First-principles data

r2SCAN+rVV10 run on KPb2LaSe4 (P2/m, No. 10) finished: energy separation between the two highest valence bands = 0.60 eV
r2SCAN+rVV10 run on Tl4H4Te2O10·10H2O (P-1, No. 2) finished: electric field gradient Vzz at Te = 11.6 ×10²¹ V/m², EFG asymmetry (Te) = 0.67
r2SCAN run on Hf6NiAl2 (Ama2), (031) surface, no spin finished: surface energy = 2.05 J/m²
r2SCAN run on La2Y2Si2O (I4/mmm, No. 139) finished: ρλ product along the least favorable axis = 47.6 ×10⁻¹⁶ Ω m², current spin polarisation P = 31 %
r2SCAN+rVV10 run on SrPd5(0001) [P6/mmm]/Bi2OS2(001) [P4/nmm] finished: shortest interatomic distance across the interface = 2.32 angstrom
PBEsol run on Fe2B (I4/mcm, No. 140), spins parallel finished: lattice parameter along the a axis = 4.984 angstrom, length of lattice vector c = 4.156 angstrom, mass per unit volume = 7.881 g/cm^3, mean nearest-neighbor separation = 2.113 angstrom; vs expt.: Fe2B (tetragonal I4/mcm): a = 5.109, c = 4.249 Å (0 K); Fe2B (tetragonal, I4/mcm): density = 7.3 g/cm³
r2SCAN run on ScWRu2 (P4/mmm) finished: volume per atom = 15.4 Å³/atom
r2SCAN run on Zn5Se3STe (Cm, No. 8), +2% biaxial strain in the (001) plane finished: volume per atom = 23.5 Å³/atom
r2SCAN run on RbLa2Ti2NbO10 (P4mm, No. 99) finished: volume per atom = 14.2 Å³/atom
r2SCAN run on InGa5B2P8 (R3m), -0.8% uniaxial strain along [0001] finished: average Poisson strain = 0.169 %
r2SCAN+rVV10 run on KSr2Cd2Sb3 (Pnma, No. 62) finished: mean Bader effective charge QB of K = 0.76 e, mean Bader effective charge QB of Sr = 1.41 e, mean Bader effective charge QB of Cd = 0.15 e, mean Bader effective charge QB of Sb = -1.29 e
r2SCAN run on K2Se2O7 (C2/c, No. 15) finished: static dielectric constant ε0 = 5.9
r2SCAN with HSE06's shift run on non-crystalline 40.6Ta2O5–49.6ZrO2–9.8Bi2O3 (mol%) (remark: a learned potential made the glass) finished: calculated Tauc optical gap = 4.605 eV, n (λ = 633 nm) = 2.170
r2SCAN run on Ba2Zn3In4Al (P-4m2, No. 115) finished: C11 = 78.9 GPa, C13 = 35.6 GPa, C33 = 76.2 GPa, C44 = 22.2 GPa, C66 = 28.2 GPa
EAM (force field) run on Pd2Co3Pt2Ni (I-4m2, No. 119) finished: bulk modulus B = 217 GPa
PBEsol run on MgAgSn (F-43m, No. 216) finished: elastic constant C44 = 29.45 GPa, ħω_p (directional average) = 6.679 eV, direction-averaged ρλ = 11.83 10⁻¹⁶ Ω m², Poisson's ratio νH in the Hill approximation = 0.331, longitudinal wave velocity of the polycrystalline aggregate = 3.943 km/s, polycrystalline shear wave velocity = 1.981 km/s